Calculations on monoclinic Ni3Pt2Cu (C2/m) with r2SCAN yield a magnetic moment of 0.5 Bohr magnetons per atom.
With r2SCAN+U+rVV10, we obtain for triclinic Tl2PbFeBr6 (P-1) a magnetic moment of 0.0 Bohr magnetons per atom.
Calculations on Ir5Ta9O30 (C2) with r2SCANh yield a magnetic moment of 0.0 Bohr magnetons per atom.
With r2SCAN, we obtain for trigonal Fe2Al (P-3m1) a magnetic moment of 1.6 Bohr magnetons per atom.
Calculations on cubic MnPd (Pm-3m) with PBE+D3 (remark: in its own antiferromagnetic order) yield a magnetic moment of 0.0 Bohr magnetons per atom.
Calculations on MnRh6In5 (Cmmm) with r2SCAN yield a magnetic moment of 0.4 Bohr magnetons per atom.
With r2SCAN, we obtain for trigonal Ba3CrPu2O9 (P-3m1) a magnetic moment of 0.3 Bohr magnetons per atom.
With PBEsol, we obtain for Ca4Ti2Ta3N9 (P2/m) a magnetic moment of 0.0 Bohr magnetons per atom.
Calculations on tetragonal Ta5Ge (P-4m2) with r2SCAN yield a magnetic moment of 0.0 Bohr magnetons per atom.
Calculations on tetragonal Y4Ir3Au (P4/mmm) with r2SCAN yield a magnetic moment of 0.0 Bohr magnetons per atom.
Calculations on monoclinic Ba2CuNiO4 (C2/m) ((001)-plane biaxial strain: -1%) with SCAN0 yield a magnetic moment of 0.1 Bohr magnetons per atom.
With BEEF-vdW, we obtain for RhCoPt2 (R-3m) a magnetic moment of 0.6 Bohr magnetons per atom.
Calculations on rhombohedral Na4ThNp3S8 (R-3m) with r2SCAN yield a magnetic moment of 0.8 Bohr magnetons per atom.
As measured, unstrained Co2FeSi (L2_1 Heusler, Fm-3m) has a saturation moment per atom of 1.492 μB (5 K, SQUID magnetometry). Calculations on cubic Co2FeSi (Fm-3m) (under +1.8% shear between [001] and [110]) with LDA yield a magnetic moment of 1.3 Bohr magnetons per atom.
Calculations on the (11-20) surface plane of rhombohedral La2ZnVO6 (R-3) (thickness t = 8.4 Å) with r2SCAN+D3(BJ) yield a magnetic moment of 0.1 Bohr magnetons per atom.
Experimentally, CeFe9Si4 (I4/mcm) has a net moment of 0.407 μB/atom (with an Fe₃Si impurity's share subtracted, at 10 K, by magnetometry in 7 T). Calculations on tetragonal CeFe9Si4 (I4/mcm) with r2SCAN yield a magnetic moment of 1.4 Bohr magnetons per atom.